Q: What does r2SCAN+U give for V4Ba3K4O15 (space group #166)?
A: The V/N is 19.8 Å³ per atom.

Task: estimate the GFN1-xTB (tight binding) result for B3 BeSe.
Answer: V/N 17.0 Å³ per atom

Task: estimate the r2SCAN meta-GGA result for Rh2MgPu (space group #225).
Answer: calculated Eg 0.00 eV

When TiO2 (anatase, I41/amd) is measured, the smallest direct gap is 3.98 eV (experiment quoted from earlier work).
Q: What does r2SCAN meta-GGA give for TiO2 (space group #60)?
A: The calculated Eg^dir is 2.52 eV.

Task: estimate the r2SCAN meta-GGA result for Nb3TaAsP3 (space group #25).
Answer: density of states within about 0.4 eV of the Fermi energy 0.217 states/eV per atom

Task: estimate the DFT (PBE) result for half-Heusler RuHfSb.
Answer: calculated Eg 0.00 eV

Experimentally, Li (P63/mmc) has a volume of 21.34 Å³/atom (78 K, diffraction).
Task: estimate the RPBE result for hcp Li.
Answer: V/N 21.1 Å³ per atom

Q: What does r2SCAN meta-GGA give for TaMnBe (space group Amm2)?
A: The ΔHf is -0.13 eV/atom.

Task: estimate the r2SCAN meta-GGA result for Ru2LuP2 (space group #139).
Answer: ΔHf -1.08 eV/atom

Task: estimate the r2SCAN+U result for NiCu2O3 (space group #12).
Answer: V/N 9.7 Å³ per atom

Q: What does r2SCAN with independent particles and r2SCAN's gap, at long wavelengths give for ScMgYSe4 (space group #74) (gap: own, wavelength: 589, thickness: 500)?
A: The n(0) (IPA) is 2.55 and the long-wavelength birefringence in the independent-particle approximation is 0.029.

Q: What does PET-MAD, anharmonic (SCPH), on a structure that the potential relaxed and DFT didn't give for ZnSrPF (space group #129) (temperature: 300)?
A: The lowest static mode wavenumber in the superlattice at 300 K from SCPH using a machine-learned force field is 47 cm^-1, the static ω of the softest cell-doubling phonon (T = 300 K, SCPH, ML potential) is 47 cm^-1, the static ω(Γ) of the lowest optical mode, if IR-active, at T = 300 K (SCPH, MLIP) is 72 cm^-1, the anharmonicity measure σ^A at 300 K (SCPH, MLIP) is 0.26, the vibrational contribution to the free energy at 300 K by SCPH with a machine-learned force field (MLFF) is -11.1 meV/atom and the dynamical stabilization temperature (SCPH, machine-learned potential) is 0.0 K.